Computed values

formula  space group  system  method  remark  result  experimental value
Ba2IrO4  P2/m  -  r²SCAN  -  electronic density of states near the Fermi level (within about 0.2 eV) 0.271 states/eV per atom; degree of spin polarisation around EF -95.84 %; VRH shear modulus G 35.59 GPa; Young's modulus E in the Hill approximation 92.94 GPa; maximum spin magnetic moment on a single atom 0.481 Bohr magnetons; ν (Hill average) 0.306  Ba2IrO4 (I4/mmm): ordered moment 0.34 μB (for Ir, muon spin rotation)
TiAlMg₃₀O₃₂  P4/mmm  -  r2SCAN+U  -  μ_Ti 1.79 Bohr magnetons  -
InBNP  R3m  P = 15 GPa  mBJ  -  calculated energy gap 1.2 eV  -
Si₂₅.₆La₇.₆Zr₅O₄₀.₂N₂₁.₆ glass  -  -  r2SCAN+rVV10  a learned potential made the glass  mass density ρm 3.98 g/cm³  -
Al₃ScYSi₂  Cm  -  r²SCAN  -  small-sphere absorption in water over the 400–700 nm range 11 μm²/μm³; small-sphere absorption in water over the 700–1350 nm range 4.3 μm²/μm³  -
Mn₅Si₄O₁₄  P1̄  -  r2SCAN+U  -  average volume per atom 13 Å³ per atom  -
N-terminated ε-TaN-structured TaN(112̄1) with a Re(0001) overlayer  -  -  r2SCAN+rVV10  -  interfacial cleavage energy 3.77 J/m²; work of adhesion Wad (at most 2γ_metal) 3.77 J/m²; contact angle θ 80 deg; equilibrium interfacial distance d0 1.18 Å  -
BiTeO₄  C2  T/K = 300  r²SCAN  -  frequency ω at which the normalized cumulative κL reaches 50% 45 cm^-1; frequency ω at which the normalized cumulative κL reaches 90% 395 cm^-1  -
tin triphosphide  R3̄m  CB electrons  HSE06+SOC  -  S at carrier concentration 1e+18 cm⁻³ and T = 600 K 5 uV/K; S at carrier concentration 1e+19 cm⁻³ and T = 600 K 5 uV/K; S at carrier concentration 1e+20 cm⁻³ and T = 600 K 5 uV/K; S at carrier concentration 1e+21 cm⁻³ and T = 600 K 7 uV/K  -
TmSeO₃Cl  Pnma  (010) facet, film thickness 6.9 Å  TM  doubtful: it includes the strain energy of another functional's geometry  surface energy per unit area 0.5 J/m²  -
Sn(SO₄)₂·2H₂O  P2₁/c  -  r2SCAN+rVV10  -  E_f -1.4 eV atom⁻¹  -
Mo3S5Te  P31m  -  rVV10  -  softest optical mode frequency at q = 0 (negative if unstable) -81.59 cm^-1  -
BiYO₂S  P3m1  -  r²SCAN  -  electron effective mass 0.64 m_e  -
Ge₃SeTe₂  Pmmn  +2% (100) biaxial strain  MACE-MPA-0 (machine-learned potential)  -  strain energy Es 4.411 meV atom⁻¹; mean in-plane stress σ∥ (positive = tensile) 0.746 GPa  -
ordered Zn₀.₄Cd₀.₆Se₀.₂Te₀.₈  Cm  -  evGW0@r2SCAN  -  calculated energy gap 1.8 eV  -
magnesium orthogermanate  R3̄  -  r2SCAN with independent particles and HSE06's gap, where absorption reaches 1 per μm  -  optical absorption edge taken at α = 1 μm⁻¹ 5.55 eV  -
Tl₅Sr₃  Cmcm  (001) facet, half a plane of Tl termination above 2 Sr  r²SCAN  -  workfunction 2.9 eV  -
magnesium metagermanate  P2₁/m  -  r2SCAN+rVV10 shifted to the HSE06 gap  -  n(0) 1.69; ion-clamped dielectric constant 2.87; optical constant n at 589 nm 1.71; long-wavelength Δn 0.025; birefringence at 589 nm 0.025; V-number 51  MgGeO3 (phase not stated): refractive index 1.755 (at 589 nm, middle principal value)
GaInAu  R3̄m  -  r2SCAN, from the optical spectrum  -  plasma frequency of the Drude term 7.31 eV  -
2H-aluminum nitride  -  Mg substitutional on Al (Mg_Al)  HSE06  further charges may be stable  ZPL of the conduction-band-to-defect transition (initial charge state 0) 4.92 eV; Franck–Condon shift for electron capture at charge 0 0.71 eV; mean phonon energy of the q → q − 1 electron-capture transition with q = 0 76 meV; S (Huang–Rhys, lower bound) for e⁻ capture at q = 0 9.2; classical barrier height Eb for radiationless electron capture at defect charge 0 6.29 eV; luminescence peak if a centre of charge 0 captures an electron radiatively 4.21 eV  -
Fm-3m Al(111) on I4/mmm Sr4P2O(001)  -  -  r2SCAN+rVV10  -  shortest nearest-neighbor distance across the interface 2.36 Å; interfacial dipole 1.82 eV  -
Ti2Ga2N  P63/mmc  -  r²SCAN  -  E_f -1.0 eV atom⁻¹  -
AgGd₂KSe₄  Cmcm  -  r2SCAN+rVV10  -  energy above the convex hull 11 meV atom⁻¹; cohesive energy (E_coh) 4.64 eV atom⁻¹; crystallographic density Dx 6.01 g/cm³  -
AuUSb₂  P4/nmm  -  HSEsol  -  electronic density of states near the Fermi level (within about 0.4 eV) 0.454 states/eV per atom; maximum spin magnetic moment on a single atom 2.246 Bohr magnetons  -